DFT results

| crystal | space group | system | experimental value | method | result |
|---|---|---|---|---|---|
| WPd3(100) slab | No. 139 | 5.8-Å-thick slab | - | HSE06 | work function 4.69 eV |
| Ba8In2Sn | C2/m | - | - | r2SCAN | resistivity times mean free path along worst axis 144 ×10⁻¹⁶ Ω m²; spin polarisation of current 97 % |
| Mg2Rh2B | Cmmm | - | - | r2SCAN | density 6.28 g/cm³; energy above competing phases 174 meV/atom; cohesive energy 4.48 eV/atom; states at Fermi level 0.34 per eV per atom |
| ThTaN3 | R3c | - | - | TASK | calculated excess of the least direct gap over the band gap in TASK 0.16 eV |
| TaPtS5 | Cmcm | - | - | HSE06 + SOC | undoped conductivity over relaxation time (a, 300 K) 260 ×10¹⁸ per Ω m s; undoped conductivity over relaxation time (a, 600 K) 260 ×10¹⁸ per Ω m s; undoped conductivity over relaxation time (a, 900 K) 270 ×10¹⁸ per Ω m s |
| Ti5MoIr4 | No. 123 | - | - | r2SCAN | unscreened plasma energy of free electrons 4.25 eV; least unscreened plasma energy over polarisations 2.15 eV; lowest plasmon 11.39 eV; sunlight absorbed by an opaque piece 41 %; daylight through a 10 nm film 19 %; width of hyperbolic range 0.00 eV |
| BaPt6Ga4 | No. 187 | - | - | r2SCAN | interband ε2 (0.5 eV) 54; interband ε2 (0.75 eV) 32; interband ε2 (1 eV) 28; interband ε2 (1.25 eV) 25; interband ε2 (1.5 eV) 32; interband ε2 (2 eV) 20 |
| Cmcm LaRh(111) on Fm-3m CaO(100) | - | - | - | r2SCAN+rVV10 | shortest distance across 2.27 Å; interface dipole 1.57 eV |
| Mg3Ti2Al18 | Fd-3m | - | - | r2SCAN | vibrational free energy (50 K) 43 meV/atom; vibrational free energy (100 K) 42 meV/atom; vibrational free energy (200 K) 30 meV/atom; vibrational free energy (298 K) 8 meV/atom; vibrational free energy (600 K) -99 meV/atom; vibrational free energy (1000 K) -299 meV/atom |
| CuMnCr2O6 | No. 1 | - | - | r2SCAN+U | other spins edge below the valence band top 1.13 eV; other spins edge above the conduction band bottom 1.51 eV |
| PbCdOF2 | No. 63 | - | - | r2SCAN+rVV10 | electron effective mass 0.41 m_e |
| VRh | Cmmm | - | VRh (P4/mmm): volume = 13.58 Å³/atom (diffraction) | r2SCAN | volume 13.4 Å³/atom |
| Pt5GaP | No. 123 | - | - | HSE06 + SOC | undoped Seebeck coefficient (a, 300 K) 4 μV/K; undoped Seebeck coefficient (a, 600 K) 7 μV/K; undoped Seebeck coefficient (a, 900 K) 9 μV/K; undoped Seebeck coefficient (c, 300 K) -2 μV/K; undoped Seebeck coefficient (c, 600 K) -4 μV/K; undoped Seebeck coefficient (c, 900 K) -8 μV/K |
| Hf2RhIrAs2 | No. 6 | interstitial H atom | - | r2SCAN with HSE06 band edges | transition level above valence band (+1/0) 0.56 eV; transition level below conduction band (+1/0) 0.00 eV |
| Y2Ag2TeS3 | No. 8 | - | - | r2SCAN | formation energy -1.44 eV/atom |
| Hf2GaC | No. 166 | neutral C vacancy, 28 atoms/cell | - | r2SCAN | density of states within about 0.4 eV of the Fermi level 0.341 states/eV per atom |